r2SCAN predicts that cubic Mg-Zr-Pt-Cu compound MgZrPtCu (F-43m) has a V/N of 16.7 Å³ per atom.
r2SCAN+rVV10 gives W (110)/CaF2 (110) (fluorite type) (remark: this method failed a lab check: a work of adhesion's change between two substrates) an interfacial work of separation of 0.730 J m-2, a work of adhesion Wad (at most 2γ_metal) of 0.726 J m-2 and an equilibrium contact angle of 145 degrees.
r2SCAN gives orthorhombic cobalt nickel germanide (CoNi2Ge2) (Pmma) a maximum atomic magnetic moment μ_max of 1.49 μB, a saturation magnetization of 0.00 T, an unsigned degree of spin polarisation at EF of 0.00 % and an energy gain of the FM state over the most stable alternative spin configuration of -65 meV per magnetic atom.
r2SCAN0 predicts that SrHfO3 (Imma) has a theoretical minimum direct band gap of 6.896 eV. Experimentally, SrHfO3 (Pnma) has a band gap of 6.1 eV (film, spectroscopic ellipsometry).
r2SCAN predicts that tetragonal Mg-Pt-Au compound Mg2PtAu (P4/mmm) has a bulk modulus of 110 GPa.
r2SCAN+rVV10 gives FeNb2Se6 (C2/m) a shear modulus of elasticity of 18.5 GPa, a Young's modulus of 48.0 GPa, a Poisson's coefficient ν of 0.30, a volumetric mass density of 6.01 g/cm3, a K of 32.2 GPa and a universal anisotropy index A^U of 5.8.
r2SCAN predicts that a (0001)-oriented surface of trigonal calcium niobium oxide (Ca5Nb4O15) (P-3m1) (Ca termination above 3 O, from the bulk band edges) has a surface electron affinity χ of 3.17 eV.
r2SCAN+rVV10 predicts that orthorhombic Fr2PtPo2 (Immm) has a m*h,b of 0.44 m_e, a hole effective mass along [100] of 1.1 m_e and a c-axis hole effective mass of 1.3 m_e.
HSE06 predicts that the (Va_{Ga}–Si_{Ga}) defect complex in 3C-GaP (remark: Si_Ga–v_Ga can rearrange into a lower defect; v_Ga can rearrange into a lower defect) has a pair binding energy (isolated defects minus complex) for (Si_{Ga}–Va_{Ga})^{•} from Si_{Ga}^{•} + Va_{Ga}^{×} of 0.14 eV, a pair binding energy (isolated defects minus complex) for (Si_{Ga}–Va_{Ga})^{×} from Si_{Ga}^{•} + Va_{Ga}′ of 0.63 eV, a pair binding energy (isolated defects minus complex) for (Si_{Ga}–Va_{Ga})′ from Si_{Ga}^{•} + Va_{Ga}′′ of 0.84 eV and a pair binding energy (isolated defects minus complex) for (Si_{Ga}–Va_{Ga})′′ from Si_{Ga}^{•} + Va_{Ga}′′′ of 1.09 eV.
r2SCAN+U shifted to the HSE06 gap predicts that NaBaCeCl6 (P-31c) has a RI (long-wavelength limit) of 1.58, an ε∞ of 2.48, an optical constant n at 589 nm of 1.59, a birefringence in the long-wavelength limit of 0.009, a 589 nm birefringence of 0.009 and an Abbe number of 60.
LDA predicts that a (101)-oriented film of strontium bismuth fluoride (Sr2BiF2) (about 8 Å thick (on the ordered crystal's own axes)) (remark: doubtful) has a WF of 2.39 eV.
r2SCAN with HSE06 band edges predicts that Va_{O} in orthorhombic ordered PbZr0.4Ti0.6O3 (Pmm2) (site 2h at 0.5 0.1 0.89) (remark: further charges may be stable) has a (2+/0) level relative to the valence band maximum of 2.76 eV and a (2+/0) level's depth below the conduction band minimum of 0.60 eV.
HSE06 gives CuAl2-type Ta2Ni a V/N of 15.4 Å³ per atom. Experimentally, it has a volume of 15.55 Å³/atom (diffraction).
r2SCAN+rVV10 with HSE06 band edges predicts that alpha-SnS (Pnma) has a p-type pinning level above the valence band edge of -0.39 eV and an n-type Fermi-level limit below the conduction band edge of -0.01 eV.
r2SCAN gives monoclinic Lu2Os2Si2C (C2/m) an average Bader volume per Lu atom of 14.1 Å^3, an average Bader volume per Os atom of 21.7 Å^3, an average Bader volume per Si atom of 14.8 Å^3 and an average Bader volume per C atom of 11.7 Å^3.
r2SCAN gives tetragonal thorium osmium germanide (ThOs2Ge2) (I4/mmm) a ħω_p of 4.17 eV, an rms Fermi velocity ⟨v_F²⟩^(1/2) of 4.93 ×10⁵ m/s, a ρλ of 15.2 ×10⁻¹⁶ Ω m², an ωp,min of 3.19 eV, a maximum plasma frequency of 5.64 eV and a resistivity scaling figure of merit ρλ for the best axis of 8.99 ×10⁻¹⁶ Ω m².
r2SCAN + spin-orbit coupling gives electrons as charge carriers in cubic strontium tin fluoride (SrSnF6) (Fm-3m) a (S²σ/τ)_max at room temperature of 3.5 ×10¹⁰ W/(m K² s), a (S²σ/τ)_max at T = 600 K of 9.3 ×10¹⁰ W/(m K² s) and a (S²σ/τ)_max at T = 900 K of 16 ×10¹⁰ W/(m K² s).
r2SCAN+D3(BJ) gives 4Hc-TaSe2 an a of 3.450 Å, a lattice parameter c of 25.68 Å, a volumetric mass density of 8.503 g/cm3, a mean NN distance of 2.593 Å, a shortest Se–neighbor distance in the first coordination shell of 2.591 Å and a d_max from Se to its first coordination shell of 2.596 Å. In the lab, it shows a = 3.434 Å (4Hc). In the lab, TaSe2 (2H, P63/mmc) shows a density of 8.66 g/cm³.
r2SCAN predicts that monoclinic Hf4CO (P2/m) has an enthalpy of formation of -1.33 eV per atom.
r2SCAN+U predicts that monoclinic Zn2Mn(PO4)2 (P2_1/c) (at 300 K) has an intragranular κ_lat along the a axis (grain size 100 nm) of 2.0 W/(m K), a lattice thermal conductivity along the b axis within a single 100 nm grain of 1.4 W/(m K) and a phonon thermal conductivity in the c direction inside one 100 nm grain of 1.9 W/(m K).
r2SCAN gives SrZnO2 (P3121) a bulk modulus of 102 GPa.
HSE06 + spin-orbit coupling gives monoclinic Nb2NiSe2S4 (C2/m) an intrinsic σ/τ at room temperature of 83 ×10¹⁸ per Ω m s, an intrinsic σ/τ at 600 K of 82 ×10¹⁸ per Ω m s and an intrinsic σ/τ at 900 K of 82 ×10¹⁸ per Ω m s.
r2SCAN + spin-orbit coupling gives hole carriers in monoclinic tantalum sulfide (TaS5) (P2_1/m) (remark: The undoped crystal's own electrons and holes change the coefficient by 10 μV/K or more up to 10²¹ per cm³ at 300 K, up to 10²¹ at 600 K and up to 10²¹ at 900 K, and the second set's often at heavier doping and lower temperature too. Those values, of which some even have their sign reversed, hang on the overlap, and on giving electrons and holes the same relaxation time. r2SCAN can close a real gap. HSE06 gives these bands no gap) a thermoelectric power (TEP) at room temperature with doping of 1e+18 per cubic centimetre of -6 μV/K, a thermoelectric power (TEP) at room temperature with doping of 1e+19 per cubic centimetre of -6 μV/K and a thermoelectric power (TEP) at room temperature with doping of 1e+21 per cubic centimetre of -9 μV/K.
HSE06 gives a (110)-oriented surface of cubic Hf-Nb-Mn-Co compound HfNbMnCo (F-43m) (6.5 Å film) a N(E) within ~0.2 eV of EF of 0.466 states/eV per atom, a spin polarization near the Fermi level of -19.12 % and a largest on-site spin moment of 4.036 μB.
r2SCAN predicts that Sr2GaAlS5 (Cmc21) has an ε∞ of 5.15, an ionic dielectric constant of 8.97, a real part of the refractive index of 2.27, a birefringence of 0.082, a sub-gap reflectivity R of 0.151 and an optical polarizability of 27.7 Å³ per formula unit.
HSE06 predicts that trigonal ordered Cd0.625Hg0.375S (P3m1) (-3% biaxial strain in the (0001) plane) has a theoretical minimum direct band gap of 1.179 eV, a strain energy of 14.44 meV atom⁻¹ and a mean in-plane stress σ∥ (positive = tensile) of -3.025 GPa.
r2SCAN+rVV10, without spin-orbit coupling, over all directions predicts that tetragonal ordered Ba0.75Sr0.25TiO3 (I4mm) has an effective mass of electrons of 0.69 m_e.
r2SCAN predicts that tetragonal rubidium sodium oxide (RbNaO) (P4/nmm) has a hull distance of 0.0 meV atom⁻¹, a cohesive energy of 2.77 eV per atom and a volumetric mass density of 3.88 g/cm3.
r2SCAN gives ZrNbRe2 (P4/mmm) (+2.25% shear strain between [100] and [001]) a N(E) within ~0.2 eV of EF of 0.574 states/eV per atom, a mean Fermi speed of 5.494 10⁵ m/s, a strain energy of 2.537 meV atom⁻¹ and a τ of 2.179 GPa.
r2SCAN gives bismite (Bi2O3) (+3% biaxial strain in the (001) plane) a d_max from Bi to its first coordination shell of 2.859 Å and an ε⊥ (normal to the (001) plane) of -1.376 %.
r2SCAN predicts that monoclinic InGeO (P2/m) has an enthalpy of formation of -1.02 eV per atom.
r2SCAN predicts that monoclinic sodium aluminum fluoride (NaAlF5) (C2/c) has an electron density-of-states effective mass of 6.5 m_e, an electron effective density of states (Nc) at room temperature of 4.2e+20 cm⁻³, a separation between the lowest conduction band and the next one of the same spin of 0.00 eV, a hole mass of 8.7 m_e, a density of states effective mass of holes of 7.4 m_e and a NV (300 K) of 5.1e+20 cm⁻³.